DFT results

r²SCAN run on tetragonal Gd2CO [I41/amd] finished: V/N = 15.9 A^3/atom
r²SCAN run on NaNbO2F2 [P21/c] finished: V/N = 13.3 A^3/atom
PBE+D3(BJ) run on tetragonal BiCaS2F [P4/nmm], two-dimensional crystal, thickness 1 layer finished: cleavage energy E_cl = 0.67 J/m²
GGA-PBEsol run on orthorhombic Ga2AlN3 [Cmc21], under uniaxial strain of +3.6% in the [010] direction, other dimensions fixed finished: static dielectric constant = 10.3
Boltzmann equation in r2SCAN+rVV10 run on cubic Hg3Se2Br2 [I213], temperature: 300 finished: directionally averaged lattice thermal conductivity κ_L at room temperature from the r2SCAN phonon BTE = 0.47 W/(m K)
r2SCAN+rVV10 run on tetragonal TaCsCl6 [P4/nmm] finished: calculated E_gap = 3.08 eV
VASP (PBEsol with hybrid band edges) run on 4H-SiC crystal grown in hydrogen (10^−1 bar, 2175 °C, anion share 0.5) with Al incorporated at 10^20 cm⁻³ (remark: hydrogen from H2 or its compound with the anion, whichever gives it the lower chemical potential) finished: log₁₀(p/cm⁻³) = 17.38, log₁₀ of the solute saturation concentration in cm⁻³ = 20.24, thermodynamic supersaturation = -0.191 eV
r²SCAN run on hexagonal Nb3S7 [P-6] (remark: the magnetic order is undecided) finished: magnetization M = 0.00 Bohr magnetons per atom
r2SCAN+rVV10 run on KNaSb2S4 [C2] finished: magnetization M = 0.00 Bohr magnetons per atom
r²SCAN run on trigonal SnGeO3 [P-31m] finished: m_h* along the heaviest direction = 1.41 mₑ, splitting between the top two valence bands at the VBM = 1.18 eV, minimum CB to CB+1 separation ΔE_min around the CBM = 0.68 eV, smallest energy separation to the next band among states near the valence band maximum = 0.92 eV
r²SCAN run on trigonal TlAsTeO6 [P312] finished: mass density = 5.99 g cm⁻³, formation energy with respect to competing phases = -30 meV per atom, cohesive energy E_c = 3.84 eV per atom
HSE run on LiNi3O4 [Cmmm] finished: largest atom-resolved magnetic moment = 1.68 Bohr magnetons, J_s = 0.17 T, energy by which FM order is favored over the best competing order = -76 meV per magnetic atom
VASP (LDA) run on 20 nm of silicon doped with arsenic to 1×10²¹ cm⁻³ over a background indium concentration of 1×10¹⁸ cm⁻³ following a 0.062 s anneal at 1150 °C with 3 times the interstitial density finished: dopant drive-in distance = 4.00 nm, resistance per square = 295 Ω/sq, junction abruptness = 0.536 nm/decade, surface active concentration C_act = 19.7 10¹⁹ cm⁻³
EAM (force field) run on cubic Au (110) surface [Fm-3m], t_film = 13.2 Å finished: surface formation energy = 0.98 J/m²; vs experiment: Au (Fm-3m): mean surface energy 1.41 J/m² (at melting point, in vacuum, zero creep)
r2SCAN+rVV10 run on KI [Fm-3m] finished: V/N = 43.2 A^3/atom; vs experiment: volume 44.09 Å³/atom (diffraction)
DFT-LDA run on cristobalite-type BPO4 [I-4] finished: lowest optical phonon frequency at Γ (imaginary shown as negative) = 234.4 cm⁻¹
r²SCAN run on Ba2SrWO6 [C2/m] finished: mass density = 6.73 g cm⁻³, formation energy with respect to competing phases = -37 meV per atom, cohesive energy E_c = 6.08 eV per atom
GGA-PBE run on cubic WMgO4 [F-43m] finished: mass density = 2.81 g cm⁻³, formation energy with respect to competing phases = -98 meV per atom, cohesive energy E_c = 6.17 eV per atom; vs experiment: WMgO4 (P2/c): density 6.89 g/cm³
r²SCAN run on tetragonal Ga4CuNi2 [P4/mmm] finished: mass density = 8.15 g cm⁻³, formation energy with respect to competing phases = 107 meV per atom, cohesive energy E_c = 3.74 eV per atom, Fermi-level density of states = 0.32 per eV per atom
VASP (PBE+U) run on Li-O defect in AlN finished: trap level above the valence band edge = 1.341 eV, h⁺ capture barrier = 0.220 eV, temperature of the DLTS peak maximum = 578 K, radiative electron capture rate constant = 0.198 10⁻¹³ cm³/s
r²SCAN run on orthorhombic Rh2MnH3 [Cmmm] finished: mass density = 8.97 g cm⁻³, formation energy with respect to competing phases = -8 meV per atom, cohesive energy E_c = 3.69 eV per atom, Fermi-level density of states = 0.23 per eV per atom
r²SCAN run on tetragonal MgHgS4C4N4 [I-4] finished: magnetization M = 0.00 Bohr magnetons per atom
r²SCAN run on rhombohedral BeLi2B [R3m] finished: magnetization M = 0.00 Bohr magnetons per atom
r²SCAN run on tetragonal NbSiP [P4/nmm] finished: mass density = 5.54 g cm⁻³, formation energy with respect to competing phases = 16 meV per atom, cohesive energy E_c = 5.55 eV per atom, Fermi-level density of states = 0.23 per eV per atom